Simulation summary

* Ba3Sn2 (P43212), pH: 7: a Pourbaix diagram (r2SCAN+rVV10, with tabulated energies of ions and oxides) Pourbaix decomposition energy at pH 7 and 1.23 V 5.99 eV/atom, atomic fraction lost to dissolution or gas evolution at pH 7 and 1.23 V (excluding O and H) 60 %, V(O-containing solid products)/V(parent) at pH 7, E = 1.23 V 0.4
* olivine LiMgPO4, pH: 7: a Pourbaix diagram (r2SCAN, with tabulated energies of ions and oxides) Pourbaix decomposition energy at pH 7 and 1.23 V 0.10 eV/atom, atomic fraction lost to dissolution or gas evolution at pH 7 and 1.23 V (excluding O and H) 100 %, V(O-containing solid products)/V(parent) at pH 7, E = 1.23 V 0.0
* Li2MnN2 (P-3m1), pH: 7: a Pourbaix diagram (r2SCAN, with tabulated energies of ions and oxides) Pourbaix decomposition energy at pH 7 and 1.23 V 2.46 eV/atom, atomic fraction lost to dissolution or gas evolution at pH 7 and 1.23 V (excluding O and H) 80 %, V(O-containing solid products)/V(parent) at pH 7, E = 1.23 V 0.7
* Mo7Si15BAsO48 (P1), pH: 7: a Pourbaix diagram (r2SCAN+U, with tabulated energies of ions and oxides) Pourbaix decomposition energy at pH 7 and 1.23 V 0.32 eV/atom, atomic fraction lost to dissolution or gas evolution at pH 7 and 1.23 V (excluding O and H) 100 %, V(O-containing solid products)/V(parent) at pH 7, E = 1.23 V 0.0